Simulation summary

Calculations on LaMg8Ir4 intermetallic (space group I4/mmm) with r²SCAN yield an unscreened Drude plasma frequency ħω_p of 3.98 eV, a minimum principal-axis bare plasma energy ħω_p,min of 3.10 eV, a lowest plasmon frequency of 11.65 eV, a quasi-static Q_LSPR (−ε1/ε2) at 633 nm of 0.07, a solar absorptance αs (opaque) of 41 % and a VLT (10 nm film) of 33 %.

Calculations on YBiO3 (space group P4/nmm) with r2SCAN+rVV10 yield a ρ of 7.42 g/cc, a formation energy ΔEcp relative to the most competing phases of 53 meV/atom and an E_coh per atom of 5.69 eV per atom.

Calculations on rubidium dysprosium oxide (RbDyO2) (space group R-3m) (at 300 K) with r²SCAN yield a κL of 8.0 W/mK, a phonon thermal conductivity of the isotopically pure crystal of 8.1 W/mK, a lattice thermal conductivity of a polycrystal with 100 nm grains of 6.0 W/mK, a lattice thermal diffusivity of 3.8 mm²/s, a volumetric heat capacity at constant volume of 2.13 MJ/(m³ K) and a heat-capacity-weighted anharmonic linewidth (% of frequency) of 1.8.

With r²SCAN, we obtain for barium boride (BaB6) (space group Pm-3m) (remark: without LO-TO splitting) an ω_max(Γ) of 1118 cm^-1.

Calculations on TiMn2Ga3 (space group Cmmm) with r²SCAN yield a K0 of 100 GPa.

With r2SCAN+rVV10 shifted to the HSE06 gap, we obtain for magnesium scandium chloride (Mg2ScCl6) (space group P-1) a refractive index n (λ → ∞) of 1.91, an ε_inf of 3.64, a long-wavelength birefringence of 0.411, a double refraction for 589 nm light of 1.811 and a photon energy at which the direct absorption coefficient reaches 1 μm⁻¹ of 1.75 eV.

With r2SCAN+U, we obtain for Li4Ni3Ti3Sb2O16 (space group P1) an enthalpy of formation of -2.3 eV per atom.

With r2SCAN+rVV10, we obtain for C16H12AgClN2O4S (space group P-1) an average Cl Bader charge of 3.26 e.

Calculations on gold scandium tin sulfide (Au2Sc2SnS4) (space group C2/m) with r2SCAN+rVV10 yield a ρ of 6.48 g/cc, a formation energy ΔEcp relative to the most competing phases of 55 meV/atom, an E_coh per atom of 4.83 eV per atom and a N(EF) of 0.09 per eV per atom.

With r²SCAN, we obtain for MnFeOTe (space group P21/m) an average Mn Bader charge of 1.35 e, an average Fe Bader charge of 0.65 e, an average O Bader charge of -1.31 e and an average Te Bader charge of -0.69 e.

Calculations on gallium aluminum nitride (GaAl4N5) (space group Imm2) with r²SCAN yield a lowest zone-center optical phonon frequency (negative if imaginary) of 165.2 cm^-1, a directionally averaged lattice thermal conductivity κL at 300 K of 114.8 W/mK and an average lattice thermal conductivity of the isotopically pure crystal at 300 K of 118.8 W/mK.

With r²SCAN, we obtain for Y8P3NSe3 (space group R-3m) an intensity reflection coefficient at 450 nm of 28 %, an intensity reflection coefficient at 550 nm of 20 %, an intensity reflection coefficient at 633 nm of 26 % and an intensity reflection coefficient at 650 nm of 28 %.

Experiment gives Ca2Sb2O7 (Imma) a band gap of 4.02 eV. Calculations on weberite-type Ca2Sb2O7 with SOGGA11 yield a calculated band gap of 2.3 eV.

Calculations on Pb2Nb2O3(SeO3)4 (space group C2/c) with r2SCAN with spin–orbit coupling yield a VB spin splitting of 0.00 meV, a VB spin-splitting coefficient α of 0.00 eV Å, a magnitude of the conduction-band spin splitting of 0.00 meV and a conduction-band spin-splitting coefficient α of 0.00 eV Å.

In the lab, P (Cmce) shows a volume of 19.03 Å³/atom (293 K, diffraction). With r2SCAN+rVV10, we obtain for P (space group Pm-3m) a volume per atom of 14 A^3/atom.

Calculations on a P atom occupying a N lattice site in γ-Sn3N4 with HSE (remark: further charges may be stable) yield an E(+4/0) - E_VBM of 1.02 eV and an E_CBM - E(+4/0) of 0.61 eV.

Calculations on Ni6SiB2 (space group Immm) with r²SCAN yield a (ρλ)_max (worst transport axis) of 15.8 ×10⁻¹⁶ Ω m².

With DD-r2SCANH with spin-orbit coupling, we obtain for In2TeS4 (space group I4/m) a calculated band gap of 2.7 eV.

Calculations on Sr4As2O (space group I4/mmm) with HSE06 with spin–orbit coupling yield an equilibrium electron-hole pair density of the undoped crystal at 900 K of 1.1e+15 per cm³.

With r²SCAN, we obtain for Gd2SBr2 (space group R-3m) a Weiss constant θ of -144 K.

Calculations on amorphous Hf21.8Si8.6Zr5.4O49.4N14.8 with r2SCAN+rVV10 (remark: a learned potential made the glass) yield a minimum thermal conductivity at 300 K (Cahill-Pohl model) of 0.94 W/mK, a κ_min (Cahill-Pohl, high-T limit) of 1.0 W/mK, a longitudinal wave velocity of 4.93 km/s and a transverse sound velocity vt of 2.62 km/s.

With r²SCAN, we obtain for Ca2IrPdSn4 intermetallic (space group Amm2) an imaginary part of the interband dielectric function at 3 eV of 12 and an imaginary part of the interband dielectric function at 5 eV of 7.7.

Calculations on copper ruthenium sulfide (Cu3RuS4) (space group I-42m) with r²SCAN yield an occupation n_3d per Cu atom of 9.6, a Cu 3d-band center vs. EF (occupied states) of -2.70 eV, an occupation n_4d per Ru atom of 6.8, a Ru 4d-band center vs. EF (occupied states) of -3.28 eV, an occupation n_3p per S atom of 4.7 and a S 3p-band center vs. EF (occupied states) of -4.42 eV.

Calculations on SnGe3Pb6 (space group I-4m2) with HSEsol yield a calculated band gap of 0.0 eV.

With r²SCAN, we obtain for TaRhIrPd intermetallic (space group Pmmm) a main component Vzz of the EFG tensor at Pd of -3.21 ×10²¹ V/m², a magnitude of CQ(Pd) of 51.3 MHz and a frequency of the uppermost Pd NQR line of 15.4 MHz.

Calculations on a neutral Ni vacancy in Mo7Ni (space group Im-3m) (32-atom cell) with HSE (remark: doubtful: the average over energy may be far from the value at the Fermi level itself, and can even change the other way) yield a density of states within about 0.4 eV of the Fermi energy of 0.612 states/eV per atom.

With r²SCAN, we obtain for Zr8FeGa2 intermetallic (space group C2/m) an occupation n_4d per Zr atom of 3.1, a Zr 4d-band center vs. EF (occupied states) of -1.56 eV, an occupation n_3d per Fe atom of 7.0, a Fe 3d-band center vs. EF (occupied states) of -1.96 eV, an occupation n_4s per Ga atom of 1.2 and a Ga 4s-band center vs. EF (occupied states) of -6.68 eV.

Calculations on Co6GaAl5 intermetallic (space group Cmmm) with r²SCAN yield a C44 of 152 GPa, a C55 of 152 GPa and a C66 of 92.6 GPa.

With r2SCAN+rVV10, we obtain for the interface between Ag(111) and rhombohedral perovskite-structured LaAlO3(10−10) (remark: this method failed a lab check: a work of adhesion's change between two substrates) a work of separation W_sep of 0.720 J m-2, a work of adhesion (capped at twice the metal surface energy) of 0.721 J m-2 and a contact angle (CA) of 115 degrees.

Calculations on yttrium rhodium tin germanide (Y3Rh9Sn3Ge2) (space group P-62m) with r²SCAN yield an average Bader volume per Y atom of 14.2 Å³, an average Bader volume per Rh atom of 19.0 Å³, an average Bader volume per Sn atom of 17.3 Å³ and an average Bader volume per Ge atom of 13.5 Å³.

As measured, Ag3Sn (Cu3Ti type (oP8), Pmmn) has a resistivity of 12.5 μΩ cm. With r²SCAN, we obtain for Ag3Sn (space group I4/mmm) a resistivity ρa at T = 300 K of 9.7 uOhm cm and a resistivity ρc at T = 300 K of 12 uOhm cm.

With HSE, we obtain for the H interstitial in barium lanthanum oxide (BaLa2O4) (space group Fd-3m) an E(+1/-1) - E_VBM of 3.49 eV and an E_CBM - E(+1/-1) of 1.35 eV.